monoclinic YCuMgSe$_{3}$ (yttrium copper magnesium selenide) (P2$_{1}$/m, monoclinic)
functional: r2SCAN meta-GGA
volume: 21.4 Å³/atom

trigonal Cd$_{3}$STe$_{2}$ (P3m1, trigonal)
functional: r2SCAN meta-GGA
volume: 31.8 Å³/atom

monoclinic SrPt$_{4}$P$_{6}$ (strontium platinum phosphide) (C2/c, monoclinic)
functional: r2SCAN meta-GGA
volume: 17.4 Å³/atom

Hf8Co4CuRh3 (I4/mmm)
functional: r2SCAN meta-GGA
volume: 16.4 Å³/atom

purple plague (AuAl2) (Fm-3m)
functional: r2SCAN meta-GGA
volume: 18.1 Å³/atom
experiment: volume = 18.00 Å³/atom (diffraction)

rhombohedral In$_{6}$SbO$_{12}$ (R$\bar{3}$, rhombohedral)
functional: r2SCAN meta-GGA
volume: 12.3 Å³/atom

SrZr2F10 (C2/c)
functional: r2SCAN meta-GGA
volume: 14.8 Å³/atom

monoclinic Cu$_{2}$GeSe$_{3}$ (Cc, monoclinic)
functional: r2SCAN meta-GGA
volume: 21.6 Å³/atom
experiment: volume = 21.48 Å³/atom (293 K, diffraction)

monoclinic Pt$_{2}$AgNiSi$_{4}$ (platinum silver nickel silicide) (Pm, monoclinic), +3% biaxial strain in the (001) plane
functional: MACE-MPA-0 (machine-learned potential)
volume: 15.3 Å³/atom

Cs3VF8 (P63mc)
functional: r2SCAN meta-GGA
volume: 20.7 Å³/atom

rhombohedral SrGeH$_{6}$ (R$\bar{3}$m, rhombohedral)
functional: r2SCAN meta-GGA
volume: 10.3 Å³/atom

SrAl2S2Se2 (Cccm)
functional: r²SCAN+D4
volume: 25.0 Å³/atom

trigonal PtBaSbO$_{6}$ (P312, trigonal)
functional: r2SCAN meta-GGA
volume: 15.7 Å³/atom

rhombohedral CdPbSTe (R3m, rhombohedral)
functional: HSE06 hybrid DFT
volume: 27.1 Å³/atom

rhombohedral KNS$_{3}$ (R3m, rhombohedral)
functional: r2SCAN meta-GGA
volume: 24.2 Å³/atom

orthorhombic Ga$_{2}$TaBiO$_{8}$ (gallium tantalum bismuth oxide) (Cmmm, orthorhombic)
functional: SevenNet-l3i5 (machine-learned potential)
volume: 11.8 Å³/atom

rhombohedral Ba$_{3}$SrO$_{3}$ (barium strontium oxide) (R3m, rhombohedral)
functional: HSE06 hybrid DFT
volume: 30.2 Å³/atom

hexagonal antiperovskite BiBa$_{3}$N
functional: HSE06 hybrid DFT
volume: 34.4 Å³/atom

NaSrRhF₆ (No. 149)
functional: HSE06 hybrid DFT
volume: 15.3 Å³/atom

VHfTaC3 (Imm2)
functional: PET-OMAD-S (machine-learned potential)
volume: 10.7 Å³/atom

orthorhombic SiP$_{2}$ (Pbam, orthorhombic)
functional: r²SCAN+rVV10
volume: 20.7 Å³/atom
experiment: SiP2 (Pa-3): volume = 15.36 Å³/atom (diffraction)

monoclinic Nb$_{4}$CN (C2/m, monoclinic)
functional: PET-OMat-S (machine-learned potential)
volume: 14.2 Å³/atom

monoclinic KTlS$_{5}$ (potassium thallium sulfide) (Cm, monoclinic)
functional: MACE-MPA-0 (machine-learned potential)
volume: 30.7 Å³/atom

hexagonal GdPd$_{2}$Al$_{3}$ intermetallic (P6/mmm, hexagonal)
functional: r2SCAN meta-GGA
volume: 17.6 Å³/atom
experiment: volume = 17.60 Å³/atom (diffraction)

orthorhombic CdHgPBr (Pmma, orthorhombic)
functional: r²SCAN+rVV10
volume: 28.9 Å³/atom

orthorhombic PbSi$_{3}$CGe$_{3}$ (Pmm2, orthorhombic)
functional: GFN1-xTB (tight binding)
volume: 21.4 Å³/atom

tetragonal Sc$_{2}$Rh$_{5}$CuSi$_{2}$ (scandium rhodium copper silicide) (P4/mbm, tetragonal)
functional: r2SCAN meta-GGA
volume: 14.7 Å³/atom

rhombohedral ScTiP$_{2}$ (scandium titanium phosphide) (R$\bar{3}$m, rhombohedral)
functional: MACE-MPA-0 (machine-learned potential)
volume: 16.7 Å³/atom

tetragonal Cd$_{2}$MgS$_{2}$Se (I4mm, tetragonal)
functional: MACE-MPA-0 (machine-learned potential)
volume: 21.0 Å³/atom

triclinic C$_{14}$H$_{19}$NO$_{3}$S (P$\bar{1}$, triclinic)
functional: r²SCAN+rVV10
volume: 8.2 Å³/atom

orthorhombic GaAgSTe (I2$_{1}$2$_{1}$2$_{1}$, orthorhombic)
functional: HSE06 hybrid DFT
volume: 26.0 Å³/atom

orthorhombic NiAg$_{5}$ intermetallic (Cmmm, orthorhombic), +0.75% biaxial strain in the (001) plane
functional: GGA-PBEsol
volume: 15.6 Å³/atom